First-principles data

Compound & Space group & Theory & Remark & Result & measured \\
\hline
ordered Sb$_{2}$Te$_{0.5}$S$_{2.5}$ & Pmc2$_{1}$ & r2SCAN+D4 & - & theoretical lowest direct bandgap 1.40 eV & - \\
H2 O3 Sr2 & P-3m1 & HSE06 & - & theoretical lowest direct bandgap 5.06 eV; theoretical band gap with SOC 5.04 eV & - \\
platinum gold sulfide Pt$_{2}$AuS$_{4}$ & P2/m & r2SCAN & - & theoretical lowest direct bandgap 0.75 eV; theoretical band gap with SOC 0.41 eV & - \\
C$_{10}$H$_{8}$N$_{2}$S$_{2}$ & C222$_{1}$ & HSE06 & - & theoretical lowest direct bandgap 4.57 eV; theoretical band gap with SOC 4.53 eV & - \\
ErPdSb & F-43m & r2SCAN+D3 & 4f levels left out & theoretical lowest direct bandgap 1.13 eV & - \\
Cs$_{2}$C$_{2}$ (cesium acetylide) & P-62m & r2SCAN & - & theoretical lowest direct bandgap 3.35 eV & - \\
strontium hafnium oxide Sr$_{4}$Hf$_{3}$O$_{10}$ & Cmce & HSE06 & - & theoretical lowest direct bandgap 5.79 eV; theoretical band gap with SOC 5.75 eV; theoretical direct gap E$_{g}$,dir with spin-orbit coupling included 5.77 eV & - \\
calcium gold fluoride CaAuF$_{6}$ & P-1 & r2SCAN & - & theoretical lowest direct bandgap 1.19 eV; theoretical band gap with SOC 1.11 eV & - \\
La2 N3 O1 Ta1 & Immm & HSE06 & - & theoretical lowest direct bandgap 1.26 eV; theoretical band gap with SOC 1.21 eV; theoretical direct gap E$_{g}$,dir with spin-orbit coupling included 1.21 eV & - \\
sodium yttrium telluride NaYTe$_{4}$ & P4/nbm & HSE06 & - & theoretical lowest direct bandgap 1.67 eV & - \\
ordered In$_{1.5}$Ga$_{0.5}$O$_{3}$ & R-3 & HSE06 & - & theoretical lowest direct bandgap 3.12 eV; theoretical band gap with SOC 3.03 eV; crystal density 6.97 g cm⁻³; energy above the convex hull of competing phases 26 meV per atom & - \\
Cu3VTe2Se2 & Cmm2 & HSE06 & - & theoretical lowest direct bandgap 1.54 eV & - \\
delta-zinc chloride & - & HSE06 & - & theoretical lowest direct bandgap 5.59 eV; theoretical band gap with SOC 5.56 eV & - \\
rubidium lithium plutonium chloride Rb$_{2}$LiPuCl$_{6}$ & Fm-3m & HSE06 & - & theoretical lowest direct bandgap 3.74 eV & - \\
rubidium thallium holmium fluoride Rb$_{2}$TlHoF$_{6}$ & I4/m & r2SCAN & 4f levels left out & theoretical lowest direct bandgap 5.47 eV & - \\
B8 Ca2 O15 & P-1 & HSE06 & - & theoretical lowest direct bandgap 3.38 eV & - \\
strontium magnesium tungsten nitride SrMg$_{2}$WN$_{4}$ & Pmn2$_{1}$ & HSE06 & - & theoretical lowest direct bandgap 4.08 eV; theoretical band gap with SOC 3.89 eV; theoretical direct gap E$_{g}$,dir with spin-orbit coupling included 4.07 eV & - \\
SrNbO$_{2}$N (strontium niobium oxynitride) & P4mm & HSE06 & - & theoretical lowest direct bandgap 3.34 eV; theoretical band gap with SOC 2.97 eV & SrNbO2N (alloy, I4/mcm): band gap 1.9 eV (optical absorption edge) \\
Ge2 Ni1 O5 & P1 & r2SCAN+U & - & theoretical lowest direct bandgap 2.08 eV & - \\
stannite Cu2ZnGeSe4 & I-42m & r2SCAN & - & theoretical lowest direct bandgap 0.09 eV; theoretical band gap with SOC 0.00 eV & Cu2ZnGeSe4 (phase not stated): band gap 1.63 eV (direct); Cu2ZnGeSe4 (I-4): band gap 1.38 eV (powder, diffuse reflectance) \\
Br2 Ge2 S2 Zn1 & Pm & HSE06 & - & theoretical lowest direct bandgap 1.74 eV; theoretical band gap with SOC 1.59 eV & - \\
LiAc3Ti2O9 & P-3m1 & HSE06 & - & theoretical lowest direct bandgap 4.54 eV; theoretical band gap with SOC 4.44 eV; theoretical direct gap E$_{g}$,dir with spin-orbit coupling included 4.44 eV & - \\
Nb2SeO6 & P21 & r2SCAN+rVV10 & - & theoretical lowest direct bandgap 1.31 eV & - \\
Cs3Ge2Cl7 & I4/mmm & r2SCAN+rVV10 & - & theoretical lowest direct bandgap 1.36 eV & - \\